{"formula": "SrYNO", "sg": "P4/mmm", "xc": "SevenNet-0 (machine-learned potential)", "remark": "without LO-TO splitting", "highest-frequency Γ mode without LO–TO splitting [1/cm]": 359}
{"formula": "tetragonal intermetallic ZrNi6Al", "sg": "P4/mmm, #123", "case": "at 8 GPa", "xc": "PBEsol", "lowest zone-center optical phonon frequency (negative if imaginary) [1/cm]": 153.1}
{"formula": "chalcopyrite silver aluminum selenide", "sg": "I-42d, #122", "xc": "HSE06", "calculated min. direct gap [eV]": 2.31, "expt.": "band gap 2.7 eV (powder, diffuse reflectance)"}
{"formula": "tetragonal intermetallic NiPt9Ga2", "sg": "P4/mmm, #123", "xc": "r2SCAN", "net magnetization [μ_B/atom]": 0.0}
{"formula": "C26H40O2", "sg": "P-1", "xc": "r2SCAN+rVV10", "bulk modulus [GPa]": 14}
{"formula": "trigonal Al6As5Sb", "sg": "P3m1, #156", "case": "+3% biaxial strain in the (0001) plane", "xc": "PET-OMat-S+D3(BJ) (machine-learned potential)", "E_strained − E_unstrained [meV atom⁻¹]": 18.78, "half-trace of the in-plane stress tensor (compression negative) [GPa]": 4.032}
{"formula": "tetragonal gadolinium vanadium oxide (GdV2O4)", "sg": "I4_1/amd, #141", "xc": "Boltzmann equation in r2SCAN", "remark": "without scattering by electrons or spins", "ratio of largest to smallest principal lattice thermal conductivity at 300 K from the phonon Boltzmann equation at the r²SCAN level": 1.26, "κ_lat along the lowest-conductivity axis (T = 300 K, BTE, r²SCAN) [W m-1 K-1]": 6.03, "orientation-averaged phonon thermal conductivity at 300 K from r²SCAN Boltzmann transport calculations [W m-1 K-1]": 7.08, "average lattice thermal conductivity at 300 K for a grain size of 50 nm (r2SCAN) [W m-1 K-1]": 4.3}
{"formula": "monoclinic intermetallic Mo3Ni2", "sg": "C2/m, #12", "xc": "HSE06", "lowest zone-center optical phonon frequency (negative if imaginary) [1/cm]": 124.1}
{"formula": "triclinic SrCa7Mn6Al2O20", "sg": "P1, #1", "xc": "r2SCAN+U", "effective DOS N_v (T = 300 K) [cm⁻³]": 8.8e+19, "spacing between the uppermost valence band and the next one of like spin [eV]": 0.01, "absolute energy difference between the majority- and minority-spin VBMs [eV]": 0.03}
{"formula": "monoclinic magnesium dititanate", "sg": "C2/c, #15", "case": "at 300 K", "xc": "r2SCAN", "upper cut-off frequency enclosing 50% of the integrated spectral thermal conductivity κ(ω) for 100 nm grains [1/cm]": 115, "upper cut-off frequency enclosing 90% of the integrated spectral thermal conductivity κ(ω) for 100 nm grains [1/cm]": 303}
{"formula": "monoclinic lutetium copper oxide (LuCu2O4)", "sg": "C2/c, #15", "xc": "r2SCAN", "K/μ": 2.42, "longitudinal sound velocity [km/s]": 5.86, "shear-wave speed c_s [km/s]": 3.03, "mean sound speed [km/s]": 3.39, "Debye temp. [K]": 461, "κ_min [W m-1 K-1]": 1.4}
{"formula": "ScCu2", "sg": "I4/mmm", "case": "(101) surface, ending in half a plane of Cu over Sc", "xc": "r2SCAN", "work function [eV]": 3.8}